Computed values

Compound	Symmetry	Theory	Result	experiment
SrCu2Si	Pmmn	DFT-r2SCAN	shear modulus G 32.6 GPa; modulus of elasticity 83.9 GPa; Poisson ratio 0.29; crystal density 5.18 g/cm³; inverse volume compressibility 64.2 GPa; universal anisotropy index A^U 0.75	-
SrCu4Si	Cmmm	DFT-r2SCAN	shear modulus G 44.5 GPa; modulus of elasticity 116 GPa; Poisson ratio 0.30; crystal density 6.52 g/cm³; inverse volume compressibility 95.3 GPa; universal anisotropy index A^U 0.32	-
TiMo5	C2/m	r2SCAN+D4	shear modulus G 105 GPa; modulus of elasticity 275 GPa	-
RbAlF4	Pmmn	DFT-r2SCAN	shear modulus G 34.9 GPa; modulus of elasticity 85.0 GPa; Poisson ratio 0.22; crystal density 3.82 g/cm³; inverse volume compressibility 50.2 GPa; universal anisotropy index A^U 0.67	-
ordered Hf0.5Ti0.5Si	Pmn21	DFT-r2SCAN	shear modulus G 104 GPa; modulus of elasticity 256 GPa; Poisson ratio 0.23; crystal density 7.40 g/cm³; inverse volume compressibility 156 GPa; universal anisotropy index A^U 0.34	-
MgCuP	P-62m	DFT-r2SCAN	shear modulus G 53.9 GPa; modulus of elasticity 138 GPa; Poisson ratio 0.28; crystal density 4.51 g/cm³; inverse volume compressibility 102 GPa; universal anisotropy index A^U 0.35	-
olivine FePO4	Pnma	r2SCAN+U	shear modulus G 52.9 GPa; modulus of elasticity 123 GPa; Poisson ratio 0.16; crystal density 3.64 g/cm³; inverse volume compressibility 60.1 GPa; universal anisotropy index A^U 0.28	density = 3.75 g/cm³ (η, crystal structure); FePO4 (P3121): bulk modulus = 24.2 GPa (high-pressure neutron powder diffraction)
Ti4MoCo3	P4/mmm	DFT-r2SCAN	shear modulus G 65 GPa	-
Sc2Co5GaB2	P4/mbm	DFT-PBEsol	shear modulus G 110 GPa; modulus of elasticity 280 GPa	-
Ca2MgNi16	R3m	DFT-r2SCAN	shear modulus G 76 GPa; modulus of elasticity 195 GPa	-
Mg2Al4B2O11	C2/c	DFT-r2SCAN	shear modulus G 67 GPa; modulus of elasticity 173 GPa	-
Ca2BiO4	Fd-3m	DFT-r2SCAN	shear modulus G 35.9 GPa; modulus of elasticity 97.0 GPa; Poisson ratio 0.35; crystal density 5.38 g/cm³; inverse volume compressibility 107 GPa; universal anisotropy index A^U 0.01	-